Simulation summary

Within r²SCAN with HSE06 band edges, Mg on Li's site in Li7TaO6 (R3) (site 3a at 0 0 0) (remark: further charges may be stable) is found to have a transition level ε(+/0) measured from the VBM of 4.69 eV and a transition level ε(+/0) measured down from the CBM of 1.41 eV.
Within r²SCAN+rVV10, Ba2 F2 Sn1 Te2 (P-4m2) is found to have a zz component of the Ba electric-field-gradient tensor in its principal axis system of 6.08 ×10²¹ V/m², an EFG asymmetry (Ba) of 0.18, an unsigned quadrupole coupling constant (QCC) of Ba of 34.7 MHz, a frequency of the uppermost Ba NQR line of 17.5 MHz, a zz component of the Sn electric-field-gradient tensor in its principal axis system of -3.51 ×10²¹ V/m² and an EFG asymmetry (Sn) of 0.00.
Al1 Ir5 (Cmmm) was studied in r2SCAN, where its CIELAB lightness L* equals 85, its color coordinate a* equals 0.00, its CIE 1976 b* coordinate equals 2 and its CIELAB chroma equals 2.
Within r2SCAN, Mn1 Pt2 Sr2 (Immm) is found to have a volume per atom of 24.0 A^3/atom.
Within HSE06, Ba2SnN2 (Cmce) is found to have a bandgap calculated with spin–orbit coupling (SOC) of 0.00 eV.
C6H15F4NS (P-1) was studied in r²SCAN+rVV10, where its average QTAIM charge of C equals 0.15 e, its average QTAIM charge of H equals 0.03 e, its average QTAIM charge of N equals -1.02 e, its average QTAIM charge of S equals 2.35 e and its average QTAIM charge of F equals -0.67 e.
TaNb3V (C2/m) was studied in r2SCAN, where its bandgap calculated with spin–orbit coupling (SOC) equals 0.00 eV.
Li on Zn's site in ZnInGaO4 (R3m) was studied in DD-RSH-CAM, where its transition level ε(3+/2+) measured from the VBM equals 0.65 eV, its transition level ε(3+/2+) measured down from the CBM equals 3.82 eV, its transition level ε(0/−) measured from the VBM equals 1.95 eV and its transition level ε(0/−) measured down from the CBM equals 2.52 eV.
Co3 Cr1 (Pmmn) was studied in r2SCAN, where its zz component of the Cr electric-field-gradient tensor in its principal axis system equals 1.03 ×10²¹ V/m², its EFG asymmetry (Cr) equals 0.46, its unsigned quadrupole coupling constant (QCC) of Cr equals 3.74 MHz and its frequency of the uppermost Cr NQR line equals 1.93 MHz.
Within r²SCAN+rVV10, Ca1 Sn3 Te4 (Cmmm) is found to have a n(Sn 5s) per atom summed over filled states of 1.9, a DOS-weighted average of E − E_VBM over occupied Sn 5s states of -6.53 eV, a n(Sn 5p) per atom summed over filled states of 1.9, a n(Te 5s) per atom summed over filled states of 1.8, a DOS-weighted average of E − E_VBM over occupied Te 5s states of -11.69 eV and a n(Te 5p) per atom summed over filled states of 4.6.
Mn1 Pd4 Sc1 (F-43m) was studied in r2SCAN, where its mean density of states in a window of roughly ±0.2 eV centred on EF equals 0.483 states/eV per atom, its spin polarisation near the Fermi level equals -19.30 % and its largest on-site spin moment equals 4.379 μ_B.
Within r²SCAN+U, MoO(SO4) (P-1) is found to have a 45 component of the elastic stiffness tensor in Voigt notation of -39.9 GPa, a 46 component of the elastic stiffness tensor in Voigt notation of 26.1 GPa and a 56 component of the elastic stiffness tensor in Voigt notation of -22.8 GPa.
Within r2SCAN, B20 Na3 (Cmmm) is found to have an average QTAIM charge of Na of 0.88 e and an average QTAIM charge of B of -0.13 e.
Hf1 Mo1 Si6 Ti1 (P2) was studied in vdW-DF-cx, where its theoretical electronic band gap equals 0.00 eV.
Within r2SCAN, the P_Si–H_i complex in zircon-type ZrSiO4 is found to have a transition level ε(2+/0) measured from the VBM of 3.40 eV and a transition level ε(0/2−) measured from the VBM of 5.00 eV.
Cu2 Lu1 O2 S2 Sc1 (P4mm) was studied in PBEsol+U+D3(BJ)-ATM, where its lowest q = 0 optical phonon frequency ν_opt (minus sign if imaginary) equals 54.11 cm-1, its mean electronic dielectric constant ε∞ equals 7.541 and its directionally averaged long-wavelength refractive index equals 2.746.
Within r2SCAN, Ba2 Ge2 N1 Ru2 (C2/m) is found to have a volume per atom of 22.5 A^3/atom.
Within r²SCAN+rVV10, As1 P3 (Cm) (remark: may be too low, without LO-TO splitting) is found to have a phonon cut-off frequency ν_max of 500 cm-1.
Within r²SCAN+rVV10, ZnSe(111)B with an Au(111) overlayer, lattice match 4 is found to have a d_min (film–substrate) of 2.46 Å and an interface dipole barrier of 0.179 eV.
B1 In9 (P-3m1) was studied in r2SCAN, where its volume per atom equals 24.4 A^3/atom.
Within rev-vdW-DF2, Lu2 Mg1 O6 Si1 (R-3) (remark: doubtful: it includes the strain energy of another functional's geometry) is found to have an enthalpy of formation of -3.32 eV atom⁻¹.
a-(SiO2)0.671(P2O5)0.092(TiO2)0.173(B2O3)0.064 was studied in r2SCAN (remark: a learned potential made the glass), where its total dielectric constant (electronic + ionic) equals 4.86.
The (110) surface of SrNi4Sn2 (I4/mcm) (no spin) was studied in r2SCAN, where its surface energy γ equals 1.16 J/m².
Ca1 Pd4 Si12 (Im-3) was studied in r2SCAN, where its ε′(633 nm) equals -0.06 and its ε″(633 nm) equals 21.
Within r2SCAN, Sb4 Ta5 (I4/m) is found to have an interband contribution to ε2 at 0.5 eV of 54, an interband contribution to ε2 at 0.75 eV of 38, an interband contribution to ε2 at 1 eV of 35, an interband contribution to ε2 at 1.25 eV of 29, an interband contribution to ε2 at 1.5 eV of 27 and an interband contribution to ε2 at 2 eV of 19.
Co3 Sc2 Si5 (C2/c) was studied in r2SCAN, where its 46 component of the elastic stiffness tensor in Voigt notation equals -12.6 GPa.
When ScRe2 (P63/mmc) is measured, the superconducting temperature is 4.2 K (MgZn2 type). C14 Laves phase ScRe2 was studied in r2SCAN, where its EPC constant λ equals 0.62, its partial λ of the lowest three phonon branches relative to λ_tot equals 10 %, its Tc equals 3.2 K, its Tc (anisotropic) equals 3.7 K, its superconducting transition temperature from the McMillan formula equals 3.4 K and its Allen–Dynes Tc equals 3.5 K.
Experiment gives Zr0.5Ti0.5Se2 (P2/m) a volume of 23.13 Å³/atom (diffraction). Within r²SCAN+D3(BJ), ordered Zr0.5Ti0.5Se2 (P2/m) is found to have a volume per atom of 23.7 A^3/atom.
Cu5 Ir1 Ti2 (C222) was studied in WC (remark: doubtful: it includes the strain energy of another functional's geometry), where its enthalpy of formation equals -0.22 eV atom⁻¹.
Within r2SCAN, Ge4 Ni3 Rh1 Sr2 (P-4m2) is found to have a μ_0M_s of 0.028 T and a spin polarisation P(EF) of 9 %.
Within r²SCAN + SOC, Mo2 Ti6 Zr1 (P-3m1) is found to have a spin magnetization μ₀M of 0.12 T.
Na2Si3O7·H2O (P21/c) was studied in r2SCAN, where its bulk elastic modulus equals 42 GPa.